{"compound": "S3Se3Sn2V", "space_group": "R3", "system": "under biaxial strain of +1.2% in the (0001) plane", "method": "optB86b-vdW", "density of states within about 0.2 eV of the Fermi level [states/eV per atom]": 0.299}
{"compound": "Hg2SSe2Zn", "space_group": "P3m1", "system": "P = 6 GPa", "method": "MS-B86bl", "density of states within about 0.2 eV of the Fermi level [states/eV per atom]": 0.398}
{"compound": "HfIn3Sc2", "space_group": "P4/mmm", "method": "vdW-DF3-opt1", "density of states within about 0.2 eV of the Fermi level [states/eV per atom]": 0.947}
{"compound": "D019 Fe3Ga", "system": "under biaxial strain of +1.6% in the (10-10) plane, other dimensions fixed", "method": "HSE06 hybrid DFT", "density of states within about 0.2 eV of the Fermi level [states/eV per atom]": 0.398, "spin polarisation near the Fermi level [%]": -27.88, "largest spin moment on one atom [μB]": 3.137, "measured": "unstrained Fe3Ga (Fm-3m): ordered moment = 2.5 μB (for Fe)"}
{"compound": "CdCu4S5", "space_group": "I-4", "system": "keeping the MnCu4S5 lattice", "method": "DFT-LDA", "density of states within about 0.2 eV of the Fermi level [states/eV per atom]": 0.675}
{"compound": "NiAlP", "space_group": "F-43m", "system": "(110) surface, 3.8 Å film", "method": "DFT-LDA", "density of states within about 0.2 eV of the Fermi level [states/eV per atom]": 0.309}
{"compound": "GaIr2Pd", "space_group": "P4/mmm", "system": "keeping the Ir2NiGa lattice", "method": "HSE06 hybrid DFT", "density of states within about 0.2 eV of the Fermi level [states/eV per atom]": 0.447, "mean Fermi velocity [10⁵ m/s]": 4.963}
{"compound": "N2NbTi3", "space_group": "Imm2", "method": "DFT (PBEsol)", "remark": "doubtful: the average over energy may be far from the value at the Fermi level itself, and can even change the other way", "density of states within about 0.2 eV of the Fermi level [states/eV per atom]": 0.534}